First-principles data

Q: What does DFT (r2SCAN) give for NaLa2FeO6 (R-3)?
A: The volume is 12.3 Å^3/atom.

Task: estimate the DFT (r2SCAN) result for Ti4H3 (P-43m).
Answer: density 4.13 g/cm^3, decomposition energy ΔE_d (compound minus competing phases) 79 meV per atom, E_coh 3.96 eV atom⁻¹ and density of states at the Fermi energy 0.68 per eV per atom

Q: What does BLYP give for ScIn3Al2N6 (Cm)?
A: The hole effective mass m_h* harmonically averaged over directions is 1.209 mₑ.

Task: estimate the r2SCAN+rVV10 result for YAlC (Cmcm).
Answer: current spin polarisation (positive for majority spin) 0.0 %, √⟨v_F²⟩ 7.03 10⁵ m/s, smallest principal plasma frequency 2.36 eV, ρλ figure of merit 25.7 10⁻¹⁶ Ω m², ρ_0λ along the optimal transport axis 17.4 10⁻¹⁶ Ω m² and highest ρλ among the transport axes 53.3 10⁻¹⁶ Ω m²

Q: What does DFT (r2SCAN) give for YUO4 (I41/amd)?
A: The ΔE_f is -3.76 eV atom⁻¹.

Q: What does DFT-PBE give for Rb3BO3 (rubidium orthoborate) (P-1)?
A: The density is 3.35 g/cm^3, the decomposition energy ΔE_d (compound minus competing phases) is 8 meV per atom and the E_coh is 4.40 eV atom⁻¹.

Task: estimate the PBEsol with the coupling to phonons result for Zr3Ga (Pm-3m).
Answer: Sommerfeld coefficient 8.10 mJ/(mol K²)

Task: estimate the DFT (r2SCAN) result for MgAgAu (P63/mmc).
Answer: shear elastic modulus 19.8 GPa and elastic modulus 55 GPa

Task: estimate the PET-MAD-S 1.6+D3(BJ) (machine-learned potential) result for a sheet of ordered InTe0.5Se0.25S0.25 (Cm) (1 layer).
Answer: cleavage energy E_cl 0.31 J/m2

When LiPd2Sn (Fm-3m) is measured, the volume is 15.36 Å³/atom (diffraction).
Q: What does PET-MAD-S 1.6 (machine-learned potential) give for LiPd2Sn (Fm-3m)?
A: The volume is 15.6 Å^3/atom.

Task: estimate the DFT-PBEsol result for PtAg (I41/amd).
Answer: ρλ figure of merit for basal-plane transport 14.99 10⁻¹⁶ Ω m² and (ρλ)_c 11.71 10⁻¹⁶ Ω m²

Task: estimate the hybrid DFT (HSE06) result for Cs2KSb (Fm-3m).
Answer: calculated minimum direct band gap 1.44 eV